DFT results

AlB2-type MgB2 by PBEsol, Reuss's bound at 300 K → Reuss bulk modulus at 300 K by PBEsol 139.8 GPa; vs measured: bulk modulus = 143.9 GPa (ceramic, resonant ultrasound spectroscopy)
marcasite-type RuP2 by PBEsol, Reuss's bound at 300 K → Reuss bulk modulus at 300 K by PBEsol 199 GPa
ThSi2 [P6/mmm, #191] by PBEsol, Reuss's bound at 300 K → Reuss bulk modulus at 300 K by PBEsol 112 GPa
NaCl-type YbS by PBEsol, Reuss's bound at 300 K → Reuss bulk modulus at 300 K by PBEsol 68.2 GPa; vs measured: bulk modulus = 74 GPa
ZrGeSb [P4/nmm, #129] by PBEsol, Reuss's bound at 300 K → Reuss bulk modulus at 300 K by PBEsol 104.7 GPa
Th2CO [R-3m] by PBEsol, Reuss's bound at 300 K → Reuss bulk modulus at 300 K by PBEsol 161.6 GPa
Pr2PbN [P63/mmc, #194] by PBEsol, Reuss's bound at 300 K → Reuss bulk modulus at 300 K by PBEsol 77 GPa
WAlB MAB phase by PBEsol, Reuss's bound at 300 K → Reuss bulk modulus at 300 K by PBEsol 228.8 GPa
KSm2Hg2Tl [P4/mmm, #123] by PBEsol, Reuss's bound at 300 K → Reuss bulk modulus at 300 K by PBEsol 33 GPa
LaTbC4 [C2/m, #12] by PBEsol, Reuss's bound at 300 K → Reuss bulk modulus at 300 K by PBEsol 103 GPa
cubic YHO [F-43m, #216] by PBEsol, Reuss's bound at 300 K → Reuss bulk modulus at 300 K by PBEsol 126 GPa
SrCaPb [Pnma] by PBEsol, Reuss's bound at 300 K → Reuss bulk modulus at 300 K by PBEsol 27.6 GPa
LaRuB4 [Cmmm, #65] by PBEsol, Reuss's bound at 300 K → Reuss bulk modulus at 300 K by PBEsol 203.7 GPa
ZrTiN2 [R-3m, #166] by PBEsol, Reuss's bound at 300 K → Reuss bulk modulus at 300 K by PBEsol 265.3 GPa
LaIrSi3 [I4mm, #107] by PBEsol, Reuss's bound at 300 K → Reuss bulk modulus at 300 K by PBEsol 129 GPa
2H-SiC [P63mc, #186] by PBEsol, Reuss's bound at 300 K → Reuss bulk modulus at 300 K by PBEsol 216.6 GPa; vs measured: SiC (phase not stated): bulk modulus = 226.5 GPa (ceramic, hot-pressed with AlN sintering aid, ultrasonic)
La7Sn2Sb5 [I4/mmm, #139] by PBEsol, Reuss's bound at 300 K → Reuss bulk modulus at 300 K by PBEsol 53.1 GPa
antiperovskite Ho3InN by PBEsol, Reuss's bound at 300 K → Reuss bulk modulus at 300 K by PBEsol 95.6 GPa
KW2O6 [P4/mmm, #123] by PBEsol, Reuss's bound at 300 K → Reuss bulk modulus at 300 K by PBEsol 227.5 GPa